Simulation summary

wurtzite cadmium sulfide (CdS); PET-OMAD-S (machine-learned potential); lowest Γ-point phonon frequency excluding acoustic modes (imaginary reported as negative) 41.04 cm-1; directionally averaged linear coefficient of thermal expansion (CTE) at 300 K 3.760 ppm/K; Grüneisen γ(300 K) 0.436; isobaric heat capacity at 300 K 46.42 J/(mol K); entropy at 298.15 K 73.06 J/(mol K); vs experimental value: linear thermal expansion coefficient = 4 10⁻⁶/K (wurtzite), Grüneisen parameter = 0.49 (298 K), heat capacity = 47.3 J/(mol K) (wurtzite, 300 K), standard entropy = 68.22 J/(mol K) (hexagonal, 298.16 K, adiabatic calorimetry)
hexagonal Y5Ge3 in P63/mcm; PET-OMAD, quasi-harmonic to first order, at constant pressure, on a structure that the potential relaxed and DFT didn't; MLIP-predicted specific heat at constant pressure at 300 K 194.4 J/(mol K)
NbNiB2 in Pnma; PBEsol, quasi-harmonic to first order, at constant pressure, with the electrons' part, if any; PBEsol specific heat at constant pressure at 300 K 74.0 J/(mol K)
rhombohedral LuNbC2 in R-3m; a learned potential, quasi-harmonic to first order, at constant pressure, on a structure that the potential relaxed and DFT didn't; MLIP-predicted specific heat at constant pressure at 300 K 77.6 J/(mol K)
trigonal ordered CdS0.5Se0.5 in P3m1; PBEsol; entropy at 298.15 K 79.86 J/(mol K)
tetragonal thallium(I) borohydride (TlBH4) in P42/nmc; a learned potential, harmonic, at constant volume, on a structure that the potential relaxed and DFT didn't; lattice specific heat C_v at 298 K (harmonic phonons, ML potential) 69.0 J/(mol K)
SrAlGeH in P3m1; PBEsol; directionally averaged linear coefficient of thermal expansion (CTE) at 300 K 13.98 ppm/K; Grüneisen γ(300 K) 1.190; isobaric heat capacity at 300 K 76.36 J/(mol K); entropy at 298.15 K 102.20 J/(mol K)
B1 strontium oxide (SrO), external pressure of 12 GPa; PBE; directionally averaged linear coefficient of thermal expansion (CTE) at 300 K 7.329 ppm/K; Grüneisen γ(300 K) 1.293; isobaric heat capacity at 300 K 44.08 J/(mol K); entropy at 298.15 K 49.64 J/(mol K); vs experimental value: SrO (B1, Fm-3m) at ambient pressure: heat capacity = 45.4 J/(mol K) (298 K); SrO (Fm-3m) at ambient pressure: linear thermal expansion coefficient = 13.9 10⁻⁶/K (293 to 1473 K), standard entropy = 54.4 J/(mol K) (298 K); SrO (rock salt, Fm-3m) at ambient pressure: Grüneisen parameter = 1.694 (298 K, thermodynamic, from expansion, bulk modulus and heat capacity)
B3 beryllium sulfide (BeS); PBE; directionally averaged linear coefficient of thermal expansion (CTE) at 300 K 6.438 ppm/K; Grüneisen γ(300 K) 0.865; isobaric heat capacity at 300 K 36.58 J/(mol K); entropy at 298.15 K 30.36 J/(mol K); vs experimental value: heat capacity = 34 J/(mol K) (298 K), standard entropy = 34 J/(mol K) (298 K)
AlB2-type niobium diboride (NbB2) in P6/mmm; PBEsol; lowest Γ-point phonon frequency excluding acoustic modes (imaginary reported as negative) 437.8 cm-1; directionally averaged linear coefficient of thermal expansion (CTE) at 300 K 5.599 ppm/K; α_⊥c(300 K) 3.105 ppm/K; α_c at 300 K 10.59 ppm/K; Grüneisen γ(300 K) 1.699; isobaric heat capacity at 300 K 49.53 J/(mol K); vs experimental value: linear thermal expansion coefficient = 8 10⁻⁶/K (300 to 1300 K), linear thermal expansion coefficient = 5.51 10⁻⁶/K (polycrystal, in the basal plane, 298 to 1023 K, high-temperature X-ray diffraction), linear thermal expansion coefficient = 9.21 10⁻⁶/K (polycrystal, along c, 298 to 1023 K, high-temperature X-ray diffraction), heat capacity = 48 J/(mol K) (hexagonal)
orthorhombic Ca4Ga3Si5 in Fmm2, temperature: 300; self-consistent phonons (a learned potential corrected by r2SCAN, on DFT's structure as the potential relaxed it when warm); lowest static phonon frequency in the supercell at 300 K (SCPH, r2SCAN-corrected potential) 13 cm-1; SCPH static frequency of the lowest cell-doubling phonon at 300 K with an r2SCAN-corrected MLIP 15 cm-1; static SCPH frequency of the lowest zone-center optical mode at 300 K using an r2SCAN-corrected MLIP 21 cm-1; anharmonicity measure σ including zero-point motion at 300 K from SCPH with an r2SCAN-corrected potential 0.39; SCPH phonon free energy at 300 K using a machine-learned potential corrected to r2SCAN -12.7 meV per atom; vibrational entropy at 300 K from SCPH with an r2SCAN-corrected machine-learning potential 377 J/(mol K)
AlAg3 in Pm-3m; PET-OMAD-S (machine-learned potential); directionally averaged linear coefficient of thermal expansion (CTE) at 300 K 22.99 ppm/K; Grüneisen γ(300 K) 2.980; isobaric heat capacity at 300 K 102.00 J/(mol K); entropy at 298.15 K 158.88 J/(mol K); vs experimental value: AlAg3 (P4332): heat capacity = 100 J/(mol K) (290 to 373 K, mean over 17-100 C); AlAg3 (cubic): linear thermal expansion coefficient = 21.1 10⁻⁶/K (298 K)
orthorhombic Ho2CoGe6 in Amm2; PBEsol, quasi-harmonic to first order, at constant pressure, with the electrons' part, if any; PBEsol specific heat at constant pressure at 300 K 220.5 J/(mol K)
cubic B4AsN3 in P-43m; PET-OMAD-S (machine-learned potential); directionally averaged linear coefficient of thermal expansion (CTE) at 300 K 4.361 ppm/K; Grüneisen γ(300 K) 1.271; isobaric heat capacity at 300 K 101.44 J/(mol K); entropy at 298.15 K 60.144 J/(mol K)
cubic ordered Cs0.25Rb0.75Br in Pm-3m; PBE; directionally averaged linear coefficient of thermal expansion (CTE) at 300 K 44.72 ppm/K; Grüneisen γ(300 K) 1.695; isobaric heat capacity at 300 K 52.88 J/(mol K); entropy at 298.15 K 114.74 J/(mol K)
tetragonal MoCuBeB2 in I-4m2; PBEsol, harmonic; PBEsol first phonon gap edge ratio (upper/lower, 1 if gapless) 1.24; PBEsol zero-point energy 75.2 meV per atom; vibrational entropy at 298 K (PBEsol) 82.0 J/(mol K)
rock-salt SrS in Fm-3m; PBEsol; directionally averaged linear coefficient of thermal expansion (CTE) at 300 K 13.33 ppm/K; Grüneisen γ(300 K) 1.451; isobaric heat capacity at 300 K 48.10 J/(mol K); entropy at 298.15 K 67.90 J/(mol K); vs experimental value: linear thermal expansion coefficient = 14 10⁻⁶/K (rock salt, 298 K), heat capacity = 48.7 J/(mol K) (298 K), standard entropy = 68.2 J/(mol K) (298.15 K, evaluated compilation)
trigonal CaMgCdBr6 in P312; r2SCAN+rVV10, harmonic, at constant volume; C_V(298 K) from r2SCAN harmonic phonons 216.0 J/(mol K)
rock-salt hafnium monoboride (HfB) in Fm-3m; PET-OMAD-S (machine-learned potential); directionally averaged linear coefficient of thermal expansion (CTE) at 300 K 7.322 ppm/K; Grüneisen γ(300 K) 1.656; isobaric heat capacity at 300 K 39.54 J/(mol K); entropy at 298.15 K 44.80 J/(mol K)
K2Ti(BO3)2 in R-3m; PBEsol, harmonic; PBEsol first phonon gap edge ratio (upper/lower, 1 if gapless) 1.14; PBEsol zero-point energy 86.4 meV per atom; vibrational entropy at 298 K (PBEsol) 201 J/(mol K)
rhombohedral Ba3Ho2O6 in R-3c; r2SCAN, harmonic, at constant volume; C_V(298 K) from r2SCAN harmonic phonons 241 J/(mol K)
Cs2Sr2BiAs in P4mm, element: Sr; PBEsol, harmonic; PBEsol first phonon gap edge ratio (upper/lower, 1 if gapless) 1; PBEsol zero-point energy 14.1 meV per atom; vibrational entropy at 298 K (PBEsol) 327.6 J/(mol K); constant-volume heat capacity at 298 K (PBEsol, harmonic approximation) 147.6 J/(mol K); PBEsol strontium phonon band center 105 cm-1; PBEsol rms displacement of Sr along one axis at 298 K 0.140 angstrom
TiV2H in P4/nmm, double counting: fixed, kelvin: 600; PBEsol+DMFT at 600 K with a fixed double counting; magnetic-ion contribution to the states at the poorer edge of the DMFT gap (0 if there is no gap or a wide band sets it) 0.0 %; electronic heat capacity coefficient by DMFT 15.2 mJ/(mol K²)
L12 LaSn3 in Pm-3m; r2SCAN, quasi-harmonic to first order, at constant pressure, with the electrons' part, if any; C_P (r²SCAN, T = 300 K) 104.4 J/(mol K)
monoclinic ScNb4GaSi3 in Pc; PBEsol, quasi-harmonic to first order, at constant pressure, with the electrons' part, if any; PBEsol specific heat at constant pressure at 300 K 201.6 J/(mol K)
monoclinic CoFeSe4 in P21/c, double counting: fixed, kelvin: 600; PBEsol+DMFT at 600 K with a fixed double counting; magnetic-ion contribution to the states at the poorer edge of the DMFT gap (0 if there is no gap or a wide band sets it) 0.0 %; electronic heat capacity coefficient by DMFT 25.8 mJ/(mol K²)
PtSnSe in Pmn21, element: Sn; a learned potential, harmonic, at constant volume, on a structure that the potential relaxed and DFT didn't; lattice specific heat C_v at 298 K (harmonic phonons, ML potential) 71.1 J/(mol K)
AlB2-type titanium diboride (TiB2) in P6/mmm; PBEsol; directionally averaged linear coefficient of thermal expansion (CTE) at 300 K 4.640 ppm/K; Grüneisen γ(300 K) 1.278; isobaric heat capacity at 300 K 43.65 J/(mol K); entropy at 298.15 K 26.868 J/(mol K); vs experimental value: linear thermal expansion coefficient = 8.1 10⁻⁶/K (commercial ceramic), heat capacity = 43.8 J/(mol K) (hexagonal, ceramic, 300 K), standard entropy = 6.808 cal/(mol K) (298 K)
hexagonal HgSn7 in P6/mmm; r2SCAN, harmonic; ratio of upper to lower edge energy of the lowest-energy phonon gap with the r2SCAN meta-GGA (taken as 1 if gapless) 1; zero-point energy (r2SCAN) 13.7 meV per atom; S_vib(298 K, r2SCAN) 428.0 J/(mol K)
cubic ordered In0.75Al0.25Sb in P-43m; PBEsol; lowest Γ-point phonon frequency excluding acoustic modes (imaginary reported as negative) 36.52 cm-1; directionally averaged linear coefficient of thermal expansion (CTE) at 300 K 4.905 ppm/K; Grüneisen γ(300 K) 0.560; isobaric heat capacity at 300 K 47.84 J/(mol K); entropy at 298.15 K 83.18 J/(mol K)
defect chalcopyrite cadmium gallium telluride (CdGa2Te4); PBEsol; lowest Γ-point phonon frequency excluding acoustic modes (imaginary reported as negative) 49.45 cm-1; directionally averaged linear coefficient of thermal expansion (CTE) at 300 K 8.590 ppm/K; Grüneisen γ(300 K) 0.614; isobaric heat capacity at 300 K 169.68 J/(mol K); entropy at 298.15 K 308.00 J/(mol K)
indium antimonide-I (InSb); PBEsol; directionally averaged linear coefficient of thermal expansion (CTE) at 300 K 5.130 ppm/K; Grüneisen γ(300 K) 0.568; isobaric heat capacity at 300 K 48.48 J/(mol K); entropy at 298.15 K 88.92 J/(mol K); vs experimental value: linear thermal expansion coefficient = 4.7 10⁻⁶/K (sphalerite, 300 K), Grüneisen parameter = 0.5 (298 K), heat capacity = 49 J/(mol K) (273 K), standard entropy = 86.2 J/(mol K) (298.15 K, evaluated compilation)